Computed values

Within r²SCAN, ordered In₀.₅Ga₀.₅N (space group Pna2₁) is found to have a volume of 13.3 A^3/atom.
GaSbSe₃ (space group Cc) was studied in MACE-MPA-0 (machine-learned potential), where its volume equals 30.0 A^3/atom.
Zr2Ir (space group I4/mcm) was studied in PBEsol, where its volume equals 19.7 A^3/atom.
BiVO₄ (bismuth vanadate) (space group P4/nbm) was studied in r²SCAN, where its volume equals 12.6 A^3/atom. When BiVO4 (Pbcn) is measured, the volume is 13.44 Å³/atom (diffraction).
Ir (iridium) (at 10 GPa) was studied in PBE, where its volume equals 14.1 A^3/atom. Experimentally, Ir (Fm-3m) at ambient pressure has a volume of 14.15 Å³/atom (diffraction).
Au₃K₃As₂ (space group R3̄m) was studied in r²SCAN, where its volume equals 27.7 A^3/atom.
Within r2SCAN+U, NiF₃ (nickel trifluoride) (space group P1̄) is found to have a volume of 10.7 A^3/atom.
Within r²SCAN, ScCuS₂ (space group Cm) (no spin) is found to have a volume of 18.4 A^3/atom. Experimentally, ScCuS2 (P3m1) has a volume of 18.40 Å³/atom (diffraction).